Computed values

Compound; Space group; expt.; Method; Mean atomic volume [Å³ per atom]
strontium manganese oxide (Sr₅Mn₅O₁₃); P4/m; volume = 12.29 Å³/atom (293 K, diffraction); r²SCAN+U; 12